{"compound": "V2Sc2C3", "space_group": "C2/m, no. 12", "method": "r²SCAN", "worst-axis ρ0λ [×10⁻¹⁶ Ω m²]": 32.1}
{"compound": "Al4SiC4", "space_group": "P63mc, no. 186", "method": "AM05", "volume per atom [A^3/atom]": 11.2, "experiment": "volume = 11.20 Å³/atom (298 K, diffraction)"}
{"compound": "ZrGeO4", "space_group": "I41/a", "method": "r2SCAN, quasi-harmonic to first order", "direction-averaged linear expansion coefficient αL(300 K) computed with the r2SCAN functional [ppm/°C]": 4.8, "average linear thermal expansion coefficient from 300 to 1000 K calculated with r2SCAN [ppm/°C]": 6.2, "mode-averaged Grüneisen parameter at 300 K calculated with the r²SCAN functional": 1.12, "r2SCAN thermal pressure coefficient at 300 K [MPa/K]": 3.17, "linear thermal expansion coefficient along the a axis at 300 K (r2SCAN) [ppm/°C]": 3.5, "αb (300 K, r2SCAN) [ppm/°C]": 3.5}
{"compound": "RhNiYLa", "space_group": "Amm2, no. 38", "method": "r²SCAN", "volume per atom [A^3/atom]": 21.8}
{"compound": "V2Sc", "space_group": "I4/mmm, no. 139", "method": "r²SCAN", "worst-axis ρ0λ [×10⁻¹⁶ Ω m²]": 18.3}
{"compound": "Zr2N2Te", "space_group": "P63/mmc, no. 194", "system": "biaxially strained by -2% in the (0001) plane", "method": "HSE06", "frequency of the lowest Γ-point optical mode (negative values denote imaginary frequencies) [cm-1]": 69.60}
{"compound": "2H delafossite AlAgO2", "system": "N substitutional on O (N(O)), in equilibrium with the host's decomposition products", "method": "r2SCAN with HSE06 band edges", "defect formation energy ΔHD,q (q = -1, EF = EV) [eV]": 6.44}
{"compound": "Ga2Ag5Sr2", "space_group": "P4/mmm, no. 123", "method": "r²SCAN", "g(EF) [per eV per atom]": 0.41}
{"compound": "rock-salt CaSe", "space_group": "Fm-3m", "method": "GGA-PBEsol", "volume per atom [A^3/atom]": 25.4}
{"compound": "AgMnBr5", "space_group": "P1", "method": "r2SCAN+U+rVV10", "net magnetic moment μ [μ_B/atom]": 0.00}
{"compound": "amorphous Sr0.9Mg0.1O1 on GaN", "method": "r2SCAN with hybrid band edges", "remark": "a learned potential made the glass; this method failed a lab check: barrier for electrons", "conduction band offset (CBO, Sr0.9Mg0.1O1 minus GaN) [eV]": 0.931}
{"compound": "RbFeS2", "space_group": "Immm", "method": "r²SCAN", "mean local plus induced spin moment per Fe atom [μB]": 4.06}
{"compound": "Sc2InS", "space_group": "R3m", "method": "r²SCAN", "unscreened Drude plasma frequency ħω_p [eV]": 3.45, "minimum Drude plasma frequency over polarization directions [eV]": 2.31, "lowest plasmon excitation energy [eV]": 13.19, "total solar absorptance of an opaque surface [%]": 46, "fraction of daylight transmitted by a 10-nm-thick film [%]": 28, "spectral extent of optical hyperbolicity [eV]": 0.00}
{"compound": "ErHPo", "space_group": "P-6m2", "method": "r²SCAN", "electron-phonon coupling strength calculated with r2SCAN at a hole concentration of 0.1 per atom": 1.10, "r2SCAN ωln for hole doping of 0.1 per atom [meV]": 10.2, "r2SCAN-based critical temperature for superconductivity in anisotropic theory under p-type doping of 0.1 holes per atom [K]": 10.5, "superconducting Tc at 0.1 holes/atom (r2SCAN) [K]": 8.6}
{"compound": "Hg2AgAsO4", "space_group": "Pbam, no. 55", "method": "r²SCAN", "effective mass of electrons along the crystallographic c axis [m_0]": 0.17, "me* along b [m_0]": 0.34, "effective mass of electrons along the crystallographic a axis [m_0]": 0.48}
{"compound": "Sc4Se3SCl4", "space_group": "Fmm2, no. 42", "system": "biaxially strained by +1% in the (001) plane", "method": "SevenNet-l3i5+D3(BJ) (machine-learned potential)", "remark": "without LO-TO splitting", "highest optical phonon frequency at Γ [cm-1]": 309}